DFT results

Formula & Space group & Theory & Atomic volume [Å^3/atom] & expt. \\
\hline
Ag1 As1 Se2 & Pbam & r2SCAN & 23.8 & Ag1 As1 Se2 (R-3m): volume 22.54 Å³/atom (diffraction) \\